{"compound": "zirconium molybdenum nitride (Zr2MoN3)", "space_group": "Cmcm", "method": "r2SCAN meta-GGA", "atomic volume [Å3/atom]": 11.3}
{"compound": "hafnium iridium arsenide (Hf6IrAs2)", "space_group": "P-62m", "method": "r2SCAN meta-GGA", "atomic volume [Å3/atom]": 19.3}
{"compound": "Hf5NiRu4", "space_group": "P4/mmm", "method": "r2SCAN meta-GGA", "atomic volume [Å3/atom]": 16.7}
{"compound": "intermetallic TiPd2In2", "space_group": "Pmmn", "method": "r2SCAN meta-GGA", "atomic volume [Å3/atom]": 19.1}
{"compound": "Nb", "space_group": "Im-3m", "system": "+0.8% biaxial strain in the (110) plane", "method": "DFT (PBEsol)", "atomic volume [Å3/atom]": 17.5, "experiment": "unstrained Nb (Im-3m): volume 17.98 Å³/atom (diffraction)"}
{"compound": "GeNb2O6", "space_group": "C2/c", "method": "r2SCAN meta-GGA", "atomic volume [Å3/atom]": 12.7}
{"compound": "rubidium tantalum sulfide (Rb3TaS4)", "space_group": "I-43m", "method": "HSE06 hybrid DFT", "atomic volume [Å3/atom]": 33.5}
{"compound": "barium bismuth magnesium fluoride (BaBiMgF7)", "space_group": "P2_1/c", "method": "r2SCAN meta-GGA", "atomic volume [Å3/atom]": 14.6}
{"compound": "Cd4S2SeTe", "space_group": "P-4m2", "method": "r2SCAN meta-GGA", "atomic volume [Å3/atom]": 28.6}
{"compound": "CsNaBiS2", "space_group": "Pc", "method": "r2SCAN+rVV10", "atomic volume [Å3/atom]": 32.6}
{"compound": "intermetallic Sc4CoCu", "space_group": "P4/mmm", "method": "r2SCAN meta-GGA", "atomic volume [Å3/atom]": 19.6}
{"compound": "intermetallic Sr2ZnGa5", "space_group": "Cmcm", "method": "r2SCAN meta-GGA", "atomic volume [Å3/atom]": 22.7}
{"compound": "lithium iron arsenide (LiFeAs)", "space_group": "P4/nmm", "method": "DFT (PBEsol)", "atomic volume [Å3/atom]": 14.1, "experiment": "volume 14.94 Å³/atom (100 K, diffraction)"}
{"compound": "ruthenium zinc silicide (Ru4ZnSi3)", "space_group": "P4/mmm", "method": "r2SCAN meta-GGA", "atomic volume [Å3/atom]": 12.5}
{"compound": "intermetallic YZr2Ru", "space_group": "Immm", "method": "r2SCAN meta-GGA", "atomic volume [Å3/atom]": 22.1}
{"compound": "KBa2GaO4", "space_group": "Pnma", "method": "r2SCAN meta-GGA", "atomic volume [Å3/atom]": 17.7}
{"compound": "C6ON4Se4", "space_group": "Cm", "method": "HSE06+D3", "atomic volume [Å3/atom]": 15.6}
{"compound": "SrAlGeH", "space_group": "P3m1", "method": "r2SCAN meta-GGA", "atomic volume [Å3/atom]": 19.4}
{"compound": "C20H20N4O18Tb2", "space_group": "P-1", "method": "r2SCAN+rVV10", "atomic volume [Å3/atom]": 9.2}
{"compound": "strontium palladium antimonide (Sr2Pd5Sb2)", "space_group": "P4/mmm", "method": "r2SCAN meta-GGA", "atomic volume [Å3/atom]": 21.9}
{"compound": "indium vanadium telluride (In2V2Te5)", "space_group": "R-3m", "method": "r2SCAN+rVV10", "atomic volume [Å3/atom]": 30.6}
{"compound": "intermetallic TaNbNi", "space_group": "Fddd", "method": "DFT (PBEsol)", "atomic volume [Å3/atom]": 15.2}
{"compound": "cesium lanthanum sulfide (CsLaS2)", "space_group": "R-3m", "system": "-0.8% equibiaxial strain in (11-20)", "method": "PET-OMat-S (machine-learned potential)", "atomic volume [Å3/atom]": 32.7}
{"compound": "cesium rubidium iron fluoride (CsRbFeF6)", "space_group": "I-4m2", "method": "r2SCAN+U", "atomic volume [Å3/atom]": 18.7}